Computed values

hafnium rhodium iridium germanide (Hf2RhIrGe2) (#26)
functional: r2SCAN
ħω_p: 2.89 eV
square root of the mean-square Fermi velocity: 2.92 ×10⁵ m/s
product of resistivity and mean free path: 17.9 ×10⁻¹⁶ Ω m²
smallest principal plasma frequency: 2.61 eV
largest principal plasma frequency: 3.27 eV
ρλ product along the best axis: 14.9 ×10⁻¹⁶ Ω m²

LiBF4·H2O (#52)
functional: r2SCAN
electron effective mass along the c axis: 0.64 m_e
electron effective mass along a: 0.65 m_e
electron effective mass along b: 0.70 m_e

SmPt4In (F-43m)
functional: r2SCAN
ρ: 15.67 g/cc
energy above the lowest-energy combination of other phases: -4 meV/atom
D(EF): 0.56 per eV per atom

yttrium scandium phosphide (Y2ScP3) (#164)
functional: r2SCAN
intensity reflection coefficient at 450 nm: 36 %
intensity reflection coefficient at 550 nm: 37 %
intensity reflection coefficient at 633 nm: 38 %
intensity reflection coefficient at 650 nm: 38 %

neodymium protactinium oxide (NdPaO4) (#141)
functional: r2SCANh
remark: 4f levels left out
theoretical Eg (direct): 4.26 eV
theoretical band gap in the presence of spin-orbit coupling: 3.95 eV

scandium manganese cobalt boride (ScMnCoB2) (#119)
functional: r2SCAN
unsigned quadrupole coupling constant (QCC) of Mn: 8.31 MHz
highest NQR transition frequency for Mn: 2.49 MHz
Vzz(Co): -3.09 ×10²¹ V/m²
EFG asymmetry (Co): 0.00
unsigned quadrupole coupling constant (QCC) of Co: 31.4 MHz
highest NQR transition frequency for Co: 6.73 MHz

InAsS3 (#36), Ge atom occupying an As lattice site (Ge_As)
functional: r2SCAN+rVV10 with HSE06 band edges
ZPL position for electron capture by a center of charge 0: 0.96 eV
relaxation energy for electron capture in charge state 0: 0.41 eV
mean phonon energy Eph for capture of an electron by the 0 charge state: 28 meV
Huang–Rhys factor S (lower bound, electron capture, q = 0): 14.4
classical NMP barrier (e⁻ capture, initial charge state 0): 0.18 eV
PL band maximum ħω_max for radiative capture of a CBM electron in charge state 0: 0.55 eV

P-6m2 InSe(0001) on Fm-3m PbS(111)
functional: r2SCAN+rVV10
work of separation W_sep: 0.27 J m⁻²
minimum interfacial distance: 3.51 Å
interfacial dipole shift: 0.66 eV

cesium tetrabromomercurate (#62)
functional: r2SCAN+rVV10
mean atomic volume: 39 Å^3/atom
measured: volume 40.19 Å³/atom (diffraction)

intermetallic Sc5HfAu4 (#123)
functional: PBEsol
frequency of the lowest Γ-point optical mode (negative values denote imaginary frequencies): 39.98 cm⁻¹

intermetallic MgIr2Sn2 (#164)
functional: r2SCAN
shear modulus: 59.6 GPa
E: 157 GPa
Poisson's ratio: 0.31
ρ: 11.4 g/cc
B: 139 GPa
universal anisotropy index A^U: 0.21

ruthenium iridium antimonide (RuIrSb6) (#12), 121Sb nuclear gamma resonance (NGR) spectrum
functional: r2SCAN+rVV10
⟨δ⟩ relative to InSb: -0.30 mm/s